Compound	Symmetry	System	Method	Result	experiment
LuB₃C₃	R3̄c	-	r²SCAN	formation energy -0.3 eV atom⁻¹	-
Sn₂Cu₃Ni₃	Pmm2	-	LDA	calculated VBM–CBM gap 0.0 eV	-
RuLiO₂	Pnnm	-	PBEsol+DMFT at 600 K, paramagnetic	DMFT mass renormalization 1.4; coefficient of the T-linear electronic heat capacity per formula unit in DMFT 8.3 mJ/(mol K²); max. local √⟨m_z²⟩ (DMFT) 1.39 μ_B; largest persistent on-site moment along one axis in the paramagnetic DMFT solution 0.3 μ_B; band gap of the paramagnetic state from DMFT 0.0 eV	-
Ni₂YB₂C	I4/mmm	-	GGA-PBEsol	unit cell dimension a 3.503 Å; unit cell dimension c 10.32 Å; mass density 6.292 g cm⁻³; mean nearest-neighbor separation 1.847 Å	a = 3.53, c = 10.57 Å (body-centered tetragonal, single crystal, x-ray diffraction)
O3-type CrNaO₂	-	-	constrained RPA (on PBEsol's bands without spin)	cRPA Hubbard U for the frontier d bands 3.8 eV; on-site exchange interaction J of the frontier d bands in the constrained random-phase approximation 0.47 eV; U_cRPA/W for the frontier d states 2.70; ratio of the intersite electron-transfer energy cost to the hopping-induced orbital broadening 3.04	-
HgSrNa₂Sb₂	Pmc2₁	element: Hg	PBEsol, harmonic	one-dimensional root mean square displacement of mercury atoms at 298 K (PBEsol) 0.149 Å	-
Ga₇Zn₂P₉	Imm2	-	r²SCAN	mean atomic volume 20 Å³ per atom	-
ZnAgPd₂	P4/mmm	-	r²SCAN	mass density 10.69 g cm⁻³; cohesive energy per atom 3.52 eV atom⁻¹; total density of states (TDOS) at EF 0.23 per eV per atom	-
RuRhSb2	Pmc21	-	r2SCAN+rVV10	formation energy -0.4 eV atom⁻¹	-
BaTe₂O₆	Cmcm	-	GGA-PBE	formation energy -1.5 eV atom⁻¹	-
NbInCa₂O₆	P2₁/c	-	r²SCAN	larger of the average electron and hole effective masses 4.56 mₑ; heavier-to-lighter carrier mean effective mass ratio 4.40	-
Ge₂SCl₂	Cmcm	-	r²SCAN	mass density 2.75 g cm⁻³; E_hull (compound itself excluded from the hull) 28 meV atom⁻¹; cohesive energy per atom 3.30 eV atom⁻¹	-
beta-VLi₃O₄	-	-	r²SCAN	hydrostatic charge constant (dh) 1.9 pC/N; minimum principal strain per unit electric field along the polar axis -4.7 pC/N; largest shear piezoelectric strain constant 12.7 pC/N; highest piezoelectric coupling k² for thickness-shear vibration 8.6 %	-
GaCuK₂P₂	Pmma	-	r2SCAN+rVV10	mean atomic volume 23 Å³ per atom	-
KYS2	R-3m	-	HSE06@PBE	calculated VBM–CBM gap 3.4 eV	KYS2 (R-3m): band gap 4.01 eV (doped, band edge in photoluminescence excitation)
AlSc₂YN₄	R3m	zirconium-on-yttrium substitution (ZrY), substituted fraction x = 1/4	GGA-PBEsol	calculated gap between the highest occupied and lowest unoccupied levels 0.000 eV	-